LaNbO4 (space group P2/c); r2SCAN shifted to the HSE06 gap; refractive index (589 nm, 13° from c): 2.08; refractive index n_b at 589 nm: 2.11; refractive index at 589 nm for light polarized at 18° to a: 2.23 [observed: LaNbO4 (C2/c): refractive index = 2.105 (at 589 nm, middle principal value)]
Na3O8PdTl3 (space group R-3m); r2SCAN shifted to the HSE06 gap; theoretical absorption edge offset above E_g: 0.78 eV; energy at which direct absorption first reaches 10 per micrometre: 3.70 eV; α_direct at λ = 589 nm: 0.00 per μm; maximum theoretical PV efficiency for a 0.5-micrometer-thick absorber (direct absorption only): 5.0 %
2H beta-gallium monoselenide, uniaxial [11-20] strain of -1%; SCAN0; theoretical band-gap energy: 2.90 eV [observed: unstrained GaSe (P63/mmc): band gap = 2.0 eV]
AgPd6Zn (space group P4/mmm); r²SCAN; reflectivity (450 nm): 62 %; reflectivity (550 nm): 63 %; reflectivity (633 nm): 65 %; reflectivity (650 nm): 65 %
SrRuO3 (monostrontium ruthenate) (space group C222_1); r²SCAN; average QTAIM atomic volume of Sr: 16.1 Å³; average QTAIM atomic volume of Ru: 10.4 Å³; average QTAIM atomic volume of O: 12.3 Å³
Sc2Co5B4 (space group Fmmm); r²SCAN; magnetic moment per atom: 0.00 μB/atom
K2SnF6 (dipotassium hexafluorostannate) (space group P-3m1); HSE; theoretical band-gap energy: 7.86 eV
AcLiO6Pu (space group P312); r²SCAN; theoretical minimum vertical gap between the valence and conduction bands: 0.44 eV; theoretical band-gap energy (incl. SOC): 0.16 eV
LiO5S2Ti2Y2 (space group Immm); r²SCAN; luminous transmittance T_lum for a 10 nm thin film: 93 %; width of the photon-energy range with hyperbolic dispersion: 0.50 eV; mean ε2 over 800–2500 nm (interband only, no Drude term): 2.8
K2AlF5·H2O (space group Cmcm), Va_F, Wyckoff site 8e at 0.2, 0, 0, growth conditions giving the lowest defect formation energy; r2SCAN with HSE06 band edges; formation energy in the +1 charge state with the Fermi level at the valence band maximum: -2.73 eV; formation energy in the 0 charge state with the Fermi level at the valence band maximum: 3.63 eV; formation energy in the -1 charge state with the Fermi level at the valence band maximum: 11.09 eV
AgAl4 (space group R-3m); HSE; frequency of the lowest Γ-point optical mode (negative values denote imaginary frequencies): 73.77 1/cm
Se4SnTe (space group C2/m); rVV10; bulk modulus B_0: 33 GPa
BeS (beryllium monosulfide) (space group P-3m1), ε_biax = -2% in the (0001) plane; HSE06+D3; frequency of the lowest Γ-point optical mode (negative values denote imaginary frequencies): 174.6 1/cm
Tb5S7 (space group C2/m); r²SCAN; plasma frequency: 2.19 eV; rms Fermi velocity ⟨v_F²⟩^(1/2): 6.15 ×10⁵ m/s; resistivity–mean free path product (ρλ): 64.6 ×10⁻¹⁶ Ω m²; minimum plasma energy ħω_p: 0.97 eV; maximum plasma energy ħω_p: 3.33 eV; ρλ along the most favorable axis: 28.8 ×10⁻¹⁶ Ω m²
Ag3CuS2 (space group R-3m); HSE; theoretical minimum vertical gap between the valence and conduction bands: 2.52 eV; theoretical band-gap energy (incl. SOC): 2.47 eV [observed: Ag3CuS2 (I41/amd): optical gap = 1.05 eV (at room temperature, by diffuse reflectance, on a powder); Ag3CuS2 (jalpaite, I41/amd): optical gap = 1.05 eV (optical reflectance)]
Sb4TeSe5 (space group Pmn21); r2SCAN+rVV10; enthalpy of formation: -0.25 eV atom⁻¹
C20H30N4O10 (space group P-1); r2SCAN+rVV10; hull distance: 131 meV/atom; cohesive energy: 4.70 eV atom⁻¹; mass density: 1.50 g cm⁻³
FrOsF6 (space group R-3m); r2SCAN+rVV10 (remark: doubtful); CBM effective mass: 5.10 mₑ
CrF7Rb3 (space group P4/mbm); HSE; theoretical minimum vertical gap between the valence and conduction bands: 2.66 eV
SiP (silicon monophosphide) (space group R3m); r2SCAN+rVV10; magnetic moment per atom: 0.00 μB/atom
Ba4TiSb4 (space group P42/nmc), Sn on Sb's site, in the growth that favours it most; r2SCAN+rVV10 with HSE06 band edges; formation energy in the +3 charge state with the Fermi level at the valence band maximum: 1.47 eV; formation energy in the +2 charge state with the Fermi level at the valence band maximum: 1.44 eV; formation energy in the +1 charge state with the Fermi level at the valence band maximum: 1.20 eV; formation energy in the 0 charge state with the Fermi level at the valence band maximum: 1.38 eV; formation energy in the -1 charge state with the Fermi level at the valence band maximum: 2.03 eV
Cs3Ho3US8 (space group R-3m); r2SCAN+rVV10 (remark: 4f levels left out); theoretical band-gap energy: 0.81 eV
Cu2SmSn2 (space group P4/nmm); r2SCAN, with faces that a learned potential relaxed and DFT didn't; nanoparticle formation energy ΔE_f at a size of 5 nm, using slab models relaxed only with a machine-learned interatomic potential: -0.245 eV atom⁻¹
HfSnSi2O7 (space group C2); r²SCAN; mean atomic volume: 12.7 Å3/atom